crystal  symmetry  system  experiment  functional  remark  result
Pb3P4O13  P-1  -  -  r²SCAN  -  O a-axis RMS displacement at 298 K 0.121 Å; √⟨u_b²⟩ of O at 298 K 0.119 Å; u_rms,∥c(O, 298 K) 0.121 Å
lanthanum rhodium gallium silicide LaRh2GaSi  I4mm  -  -  r²SCAN  -  avg. Im ε_inter for λ from 800 to 2500 nm 27
strontium lanthanum silver sulfide SrLaAgS3  Cmcm  -  -  r²SCAN+rVV10  -  main component Vzz of the EFG tensor at Ag 3.26 ×10²¹ V/m²; ηQ(Ag) 0.40; main component Vzz of the EFG tensor at Sr -3.48 ×10²¹ V/m²; ηQ(Sr) 0.42; abs(CQ) for Sr 25.7 MHz; highest ν_NQR(Sr) 4.22 MHz
K2Mn(SeO4)2·2H2O  P-1  -  K2Mn(SeO4)2(H2O)2 (phase not stated): density 3.07 g/cm³  r²SCAN+U  -  energy above hull (E_hull) 0.0 meV/atom; volumetric mass density 3.10 g/cm^3
strontium copper silver arsenide Sr3CuAg2As3  R32  at 6 GPa  -  HSE  -  density of states within about 0.2 eV of the Fermi energy 0.061 states/eV per atom
lutetium titanium boride LuTiB4  P6/mmm  (10-12) facet  -  r²SCAN  -  surface formation energy 2.69 J/m2
mercury protactinium chloride Hg2PaCl5  I4/mmm  -  -  r²SCAN+rVV10  -  orbital-resolved DOS at EF for Hg 5d (eV⁻¹ per Hg atom) 0.004; orbital-resolved DOS at EF for Pa 6d (eV⁻¹ per Pa atom) 0.002; orbital-resolved DOS at EF for Pa 5f (eV⁻¹ per Pa atom) 4.85; orbital-resolved DOS at EF for Cl 3p (eV⁻¹ per Cl atom) 0.001
magnesium cadmium telluride MgCdTe2  I-42d  Cd 3d5/2 core-level photoemission  -  HSE  -  core-level binding energy referenced to the VBM 401.92 eV
Mg4As2O  Fd-3m  -  -  r²SCAN  the magnetic order is undecided  magnetic moment 0.06 μ_B/atom
Ni2PdPt2 intermetallic  C2/m  -  -  r²SCAN  -  magnetic moment 0.58 μ_B/atom
amorphous N33Si67 (2.327 g/cm3)  -  -  -  r²SCAN+rVV10  a learned potential made the glass  Cahill-Pohl minimum thermal conductivity at room temperature 1.2 W m-1 K-1; Cahill-Pohl lower limit to the thermal conductivity at high T 1.6 W m-1 K-1; longitudinal acoustic velocity 8.24 km/s; transverse sound velocity 5.03 km/s
Ba2RuRhGa6 intermetallic  Immm  -  -  r²SCAN  -  CIELAB lightness L* 75; colour parameter a* 3; CIELAB b* -1; chroma C* 4
strontium lanthanum aluminum oxide SrLaAl3O7  Cmm2  -  -  GW (G0W0@r²SCAN)  -  computed VBM–CBM gap 7.19 eV
Li2MgIn intermetallic  Fm-3m  -  -  r²SCAN  -  reflectance at 450 nm 77 %; reflectance at 550 nm 72 %; reflectance at 633 nm 54 %; reflectance at 650 nm 50 %
CuAu4Sn intermetallic  Pmmm  Sn-119 Mossbauer data  -  r²SCAN  -  tin isomer shift referenced to SnO2 or CaSnO3 2.81 mm/s; Sn quadrupole splitting 0.25 mm/s; main component Vzz of the EFG tensor at Sn -2.95 ×10²¹ V/m²; ηQ(Sn) 0.14
copper zinc silicide Cu3Zn2Si  P63/mmc  -  -  r²SCAN  -  hyperbolic bandwidth 0.00 eV; avg. Im ε_inter for λ from 800 to 2500 nm 28
Ba2PdAs2O8  C2/m  electrons as charge carriers  -  r²SCAN + SOC  -  maximum PF/τ at room temperature 17 ×10¹⁰ W/(m K² s); maximum PF/τ at 600 K 24 ×10¹⁰ W/(m K² s); maximum PF/τ at 900 K 28 ×10¹⁰ W/(m K² s)
YTaO4  I41/amd  -  YTaO4 (P2/c): volume 12.21 Å³/atom (diffraction)  r²SCAN  -  volume per atom 14.6 A^3/atom
CuAl2-type FeGe2  -  +1.6% biaxial strain in the (110) plane  -  SevenNet-0 (machine-learned potential)  -  softest optical mode frequency at q = 0 (negative if unstable) -53.81 cm^-1
aluminum antimonide AlSb  P42/mnm  hole carriers  -  r²SCAN + SOC  The undoped crystal's own electrons and holes change the coefficient by 10 μV/K or more up to 10¹⁸ per cm³ at 900 K, and the second set's often at heavier doping and lower temperature too. Those values hang on the gap, and on giving electrons and holes the same relaxation time. r2SCAN usually makes a gap too narrow. HSE06 gives these bands a gap of 1.12 eV  maximum S²σ/τ at room temperature for abs(S) ≥ 100 μV/K 4.1 ×10¹⁰ W/(m K² s); maximum S²σ/τ at 600 K for abs(S) ≥ 100 μV/K 13 ×10¹⁰ W/(m K² s); maximum S²σ/τ at 900 K for abs(S) ≥ 100 μV/K 29 ×10¹⁰ W/(m K² s)
Sc6Pd5 intermetallic  Cmmm  -  -  r²SCAN  -  ρλ figure of merit along the worst transport axis 17.8 ×10⁻¹⁶ Ω m²
P2O  Pnma  -  -  HSE06+D3(BJ)  -  computed VBM–CBM gap 0.00 eV
Fr3IrF6  C2/m  -  -  r²SCAN shifted to the HSE06 gap + SOC  -  n(0) 1.55; electronic dielectric constant 2.40; index of refraction n for 589 nm light 1.56; birefringence in the long-wavelength limit 0.002; birefringence (λ = 589 nm) 0.002; νd 53
nickel palladium sulfide NiPdS4  C2/c  at 300 K  -  r²SCAN+rVV10  -  lattice thermal conductivity along the a axis within a single 100 nm grain 5.4 W m-1 K-1; intragranular κ_lat along the b axis (grain size 100 nm) 0.68 W m-1 K-1; grain-interior phonon thermal conductivity parallel to c at 100 nm grain size 4.9 W m-1 K-1
Hf2ZrCo2 intermetallic  P4/mbm  -  -  r²SCAN  -  abs(CQ) for Zr 48.0 MHz; highest ν_NQR(Zr) 14.4 MHz; main component Vzz of the EFG tensor at Co 6.22 ×10²¹ V/m²; ηQ(Co) 0.31; abs(CQ) for Co 63.2 MHz; highest ν_NQR(Co) 13.4 MHz
CdCu2SiTe3Se  Cm  -  -  AK13  -  hole eff. mass (directional harmonic avg.) 0.325 m₀
Ba2AgIn2  C2/m  -  -  r²SCAN  -  volume per atom 32.8 A^3/atom
La2YAu3  Cmmm  -  -  r²SCAN  -  CIELAB lightness L* 80; colour parameter a* -6; CIELAB b* 9; chroma C* 10
Sr3CaMg intermetallic  C2/m  -  -  r²SCAN  -  magnetic moment 0.00 μ_B/atom
C13H13OP  Pc  -  -  r²SCAN+rVV10  -  electron DOS effective mass 4.7 m₀; CB effective density of states at room temperature 2.6e+20 cm^-3; spacing of the two lowest CBs 0.00 eV; mh* 8.2 m₀; valence band DOS mass 9.2 m₀; valence-band effective DOS at room temperature 7e+20 cm^-3
thorium zirconium oxide ThZr2O6  P-1  -  -  HSE  -  computed VBM–CBM gap 5.56 eV
rhombohedral YOF  -  oxygen-on-fluorine antisite defect  -  r²SCAN with HSE06 band edges  -  E_ZPL (electron capture, initial charge 0) 5.36 eV; reorganization energy for electron capture by the q = 0 defect 1.41 eV; ⟨ħω⟩ (e⁻ capture, initial q = 0) 48 meV; lower bound on the Huang–Rhys factor S for electron capture in charge state 0 29.6; classical CC-diagram barrier to nonradiative electron trapping by a defect of charge 0 2.77 eV; vertical emission energy for radiative electron capture by the 0 state 3.95 eV